Q: What does HSE06 give for a substitutional B impurity at the Si site in orthorhombic silicon diselenide?
A: The (1-/0) charge transition level above the VBM is 0.80 eV and the (1-/0) charge transition level below the CBM is 1.90 eV.

Task: estimate the r²SCAN result for the rhodium gold antimonide RhAuSb4 in P21/c, monoclinic.
Answer: DOS at E_F 0.20 per eV per atom

Task: estimate the PET-OMAD-S (machine-learned potential) result for Ca2HfZr3Ir4 in C222.
Answer: polycrystalline shear wave velocity 1.905 km/s and θ_D from the mean sound velocity 228.9 K

Task: estimate the r²SCAN result for the tin silicide SnSi7 in P-4m2, tetragonal (biaxial ε_∥ = +1.2%, (001) plane).
Answer: calculated E_g (direct) 0.498 eV

Task: estimate the HSE06+SOC result for electrons in monoclinic silicon pyrophosphate.
Answer: Seebeck coefficient at 900 K and a carrier concentration of 1e+18 cm⁻³ -548 μV/K, Seebeck coefficient at 900 K and a carrier concentration of 1e+19 cm⁻³ -351 μV/K and Seebeck coefficient at 900 K and a carrier concentration of 1e+20 cm⁻³ -165 μV/K

Q: What does r2SCAN with HSE06 band edges give for a substitutional O impurity at the F site in barium zinc fluoride in Cmc21, orthorhombic (on the 4a site, fractional coordinates 0, 0.47, 0.36)?
A: The (0/1+) charge transition level above the VBM is 1.40 eV, the (0/1+) charge transition level below the CBM is 5.74 eV, the (1-/0) charge transition level above the VBM is 2.77 eV and the (1-/0) charge transition level below the CBM is 4.37 eV.

Q: What does r²SCAN give for the magnesium indium fluoride MgInF6 in Fm-3m, cubic?
A: The magnetic moment per atom is 0.1 Bohr magnetons per atom.

Q: What does r2SCAN+rVV10 give for diplatinum silicide (112) on a cobalt aluminate (110) substrate?
A: The smallest cross-interface atomic separation is 1.73 Å and the interfacial dipole shift is 0.85 eV.

Task: estimate the HSE06 result for Ga4Al4P5As3 in P3m1, trigonal.
Answer: calculated E_g 1.8 eV

Q: What does r2SCAN+rVV10 give for Mg2Pb in Fm-3m?
A: The unit cell dimension a is 6.806 Å.
Measurements on it find a = 6.836 Å (300 K).

Task: estimate the r²SCAN result for Rb3CeF8 in I4/mmm.
Answer: magnetic moment per atom 0.1 Bohr magnetons per atom

Q: What does HSE06 give for holes in ZnSnP14 in Pnma?
A: The Seebeck coefficient at 600 K and a carrier concentration of 1e+18 cm⁻³ is 698 μV/K, the Seebeck coefficient at 600 K and a carrier concentration of 1e+19 cm⁻³ is 499 μV/K, the Seebeck coefficient at 600 K and a carrier concentration of 1e+20 cm⁻³ is 303 μV/K and the Seebeck coefficient at 600 K and a carrier concentration of 1e+21 cm⁻³ is 117 μV/K.

Q: What does r²SCAN give for intermetallic MoSn2 in P6222, hexagonal?
A: The Mo 4d orbital occupancy per atom is 5.5, the occupied Mo 4d band centre relative to E_F is -2.26 eV, the Sn 5s orbital occupancy per atom is 1.4, the occupied Sn 5s band centre relative to E_F is -7.29 eV, the Sn 5p orbital occupancy per atom is 2.5 and the occupied Sn 5p band centre relative to E_F is -3.21 eV.

Q: What does r²SCAN give for intermetallic Pd2CuIn in P4/mmm, tetragonal (biaxial ε_∥ = +1%, (110) plane)?
A: The unit cell dimension a is 4.064 Å, the lattice constant c is 3.732 Å, the crystallographic density D_x is 10.54 g/cm^3, the mean nearest-neighbour distance is 2.759 Å, the distance from palladium to the closest atom in its first coordination shell is 2.759 Å and the maximum distance from Pd to its first-shell neighbors is 2.901 Å.

Q: What does HSE06 give for intermetallic Y2Au2In in Cmmm, orthorhombic?
A: The lowest optical phonon frequency at Γ (imaginary shown as negative) is 65.49 cm-1.

Q: What does HSE06+D3 give for Ag2GeTe2Se in Cmc21, orthorhombic?
A: The enthalpy of formation is -0.1 eV/atom.

Task: estimate the r²SCAN result for the calcium iridium gallium germanide Ca2Ir4GaGe3 in P-4m2, tetragonal.
Answer: K_0 147 GPa

Q: What does HSE06 give for the barium calcium zinc telluride BaCaZnTe3 in Cmcm, orthorhombic?
A: The calculated E_g (direct) is 2.329 eV.

Task: estimate the r2SCAN+rVV10 shifted to the HSE06 gap result for the strontium bismuth arsenide Sr6Bi3As in P21/c, monoclinic.
Answer: refractive index at 589 nm in a direction 6° from the a axis 3.55, refractive index along the b axis at 589 nm 3.70 and n(589 nm) nearly ⊥ ab 3.83

Task: estimate the r2SCAN+U+rVV10 result for α-Cu3V2O8 in P-1.
Answer: enthalpy of formation -1.6 eV/atom

Task: estimate the LDA result for CdI2-type GeI2 in P-3m1 (-0.75% biaxial strain in the (0001) plane).
Answer: mean atomic volume 33 Å3/atom
As measured, unstrained GeI2 (P-6m2) has a volume of 32.94 Å³/atom (diffraction).

Task: estimate the r²SCAN result for the 121Sb Mössbauer spectrum of titanium tungsten antimonide Ti8WSb2 in Immm, orthorhombic.
Answer: Sb IS vs. InSb 2.81 mm/s, nuclear quadrupole coupling constant of antimony -2.22 mm/s, principal component of the electric field gradient at the antimony site 5.07 ×10²¹ V/m² and asymmetry parameter of the electric field gradient at Sb 0.95

Q: What does r2SCAN+rVV10 give for the rubidium actinium zinc telluride RbAcZnTe3 in P21/m, monoclinic?
A: The ⟨q_Bader⟩(Rb) is 0.81 e, the ⟨q_Bader⟩(Zn) is 0.56 e, the ⟨q_Bader⟩(Ac) is 1.90 e and the ⟨q_Bader⟩(Te) is -1.09 e.

Q: What does MGGAC give for H2InBr5 in P1, triclinic?
A: The electron effective mass is 0.87 m0.